Simulation summary

DFT-r2SCAN predicts that intermetallic ScRhGa in P-62m, No. 189 (remark: metallic, and in good metals electrons carry most of the heat) has a B/G ratio of 5.02, a longitudinal acoustic velocity of 4.81 km/s, a S-wave velocity VS of 1.91 km/s, an average elastic wave velocity vm of 2.16 km/s, a Debye temperature θD of 252 K and a glass limit of κ_lat of 0.73 W/(m K).

DFT-r2SCAN predicts that intermetallic Ca5Pd2Bi in I4/mcm, No. 140 has a B0 of 38 GPa.

DFT-r2SCAN gives Sr2BN2Cl in Pnma, No. 62 a r.m.s. amplitude of vibration of strontium parallel to the a axis at 298 K of 0.101 Å, a √⟨u_b²⟩ of Sr at 298 K of 0.095 Å, a Sr c-axis RMS displacement at 298 K of 0.115 Å, a r.m.s. amplitude of vibration of boron parallel to the a axis at 298 K of 0.098 Å, a √⟨u_b²⟩ of B at 298 K of 0.102 Å and a B c-axis RMS displacement at 298 K of 0.098 Å.

As measured, BiFeO3 (R3c) has a C11 of 215 GPa (by acoustic pump-probe spectroscopy, on a single crystal). PBE+U gives rhombohedral BiFeO3 in R3c a shear modulus of a randomly oriented polycrystal of 39.3 GPa, an isotropic modulus of elasticity E of 104 GPa, a Poisson's ratio of a randomly oriented polycrystal of 0.325, a C11 of 204 GPa, a C12 of 108 GPa and a C13 of 44.8 GPa.

DFT-r2SCAN predicts that KTaSi2O7 in P4/mbm has a B0 of 148 GPa.

DFT-HSE06 predicts that Cu2ZnGeS2Te2 in Fmm2 (remark: doubtful) has a calculated bandgap of 0.48 eV.

In experiments on unstrained Gd2O3 (Ia-3), the volume is 15.70 Å³/atom (diffraction). DFT-r2SCAN gives hexagonal Gd2O3 in P-3m1 (-2.4% biaxial strain in the (10-10) plane) a volume of 13.9 A^3/atom.

DFT-PBEsol predicts that MnIn in P4/mmm has a DOS near EF (about ±0.4 eV) of 0.666 states/eV per atom, a spin polarisation in the vicinity of the Fermi level of -26.75 %, a highest Γ-point phonon frequency of the simulation cell of 239.4 1/cm and a maximum local spin moment of 2.890 μ_B.

r2SCAN+rVV10 gives the (100) surface of calcium tin phosphide CaSnP in P4/nmm, No. 129 (terminated by CaSnP over CaSnP) a surface energy γ of 0.97 J/m².

HSE06+BSE gives the strontium bismuth titanium oxide SrBi2TiO6 in R3, No. 146 (at 12 GPa) a lowest direct exciton binding energy of 0.351 eV, an energy of the first bright exciton of 3.604 eV and a n_BSE(589 nm) of 2.725.

PBEsol+DMFT predicts that intermetallic FeIn in P4/mmm, No. 123 has a maximum long-time d-shell magnetic moment in the paramagnetic phase of 1.538 μ_B, a max. instantaneous d moment of 2.169 μ_B and an effective mass enhancement of 3.216.

r2SCAN with HSE06 band edges predicts that a F vacancy in barium strontium fluoride BaSr2F6 in I4/mmm, No. 139 (site 4d at 0 0.5 0.25) (remark: further charges may be stable) has a zero-phonon energy for hole capture at a centre of charge 0 of 7.04 eV, an average vibrational quantum for hole capture by a center of charge 0 of 33 meV and a PL band maximum ħω_max for radiative capture of a VBM hole in charge state 0 of 5.39 eV.

HSE06 + SOC predicts that n-type carriers in TlC3H2Se in P-1, No. 2 has a highest power factor normalised by the relaxation time at 300 K with a Seebeck coefficient of magnitude no less than 100 microvolts per K of 6.7 ×10¹⁰ W/(m K² s).

r2SCAN+rVV10 predicts that Pb4Br4I3Cl in Cm, No. 8 (remark: doubtful: the cell and its end members may not have kept one structure) has an enthalpy of mixing ΔH_mix from the P21/m end members PbBrI and PbBrCl of 15.69 meV/atom.

r2SCAN+rVV10 predicts that the tin bismuth sulfide SnBi4S7 in P-3m1, No. 164 (+2.4% uniaxial strain along [11-20], other dimensions held) has an elastic strain energy of 4.231 meV/atom and a uniaxial tensile stress (negative in compression) of 2.147 GPa.

DFT-r2SCAN gives V12Sn3Si in Pmmm a magnetization M of 0.00 μ_B/atom.

DFT-PBEsol gives the cesium sodium cadmium telluride CsNaCdTe2 in I-4m2, No. 119 (remark: without LO-TO splitting) a highest phonon wavenumber at q = 0 (without LO–TO splitting) of 209 1/cm.

r2SCAN+rVV10 gives Y2ScSb2 in P4/mbm a worst-axis ρ0λ of 45.7 ×10⁻¹⁶ Ω m² and a transport spin polarization of 67 %.

r2SCAN+rVV10 gives CsSbCl4F2 in P42/m, No. 84 a m* of holes parallel to the (001) plane of 3.3 mₑ.

r2SCAN+U gives Mn2ZrNbO8 in Cmmm an ε1 at 633 nm of 7.3 and an imaginary part of the relative permittivity at 633 nm of 0.56.

DFT-r2SCAN gives intermetallic LaIrCuZn in R3m, No. 160 a Fermi-level DOS projected onto La 5d orbitals (per eV per La atom) of 0.71, a Fermi-level DOS projected onto La 4f orbitals (per eV per La atom) of 0.085, a Fermi-level DOS projected onto Ir 5d orbitals (per eV per Ir atom) of 0.47, a Fermi-level DOS projected onto Cu 3d orbitals (per eV per Cu atom) of 0.086 and a Fermi-level DOS projected onto Zn 3d orbitals (per eV per Zn atom) of 0.017.

HSE06 + SOC predicts that holes in BeSiAsP in Cc has a largest ratio of power factor to scattering time at 300 K of 12 ×10¹⁰ W/(m K² s), a largest ratio of power factor to scattering time at 600 K of 40 ×10¹⁰ W/(m K² s) and a largest ratio of power factor to scattering time at 900 K of 75 ×10¹⁰ W/(m K² s).

DFT-r2SCAN gives intermetallic TbPtGa in Pnma, No. 62 an average atomic basin volume of terbium from Bader analysis of 16.4 Å^3, an average atomic basin volume of platinum from Bader analysis of 26.2 Å^3 and an average atomic basin volume of gallium from Bader analysis of 15.8 Å^3.

DFT-r2SCAN gives intermetallic Sr12Ga6Sn in Im-3, No. 204 a number of 4s electrons per gallium atom in filled states of 1.5, a centroid of the occupied Ga 4s PDOS (EF = 0) of -5.69 eV, a number of 4p electrons per gallium atom in filled states of 3.0, a centroid of the occupied Ga 4p PDOS (EF = 0) of -1.13 eV, a number of 5s electrons per tin atom in filled states of 1.8 and a centroid of the occupied Sn 5s PDOS (EF = 0) of -6.52 eV.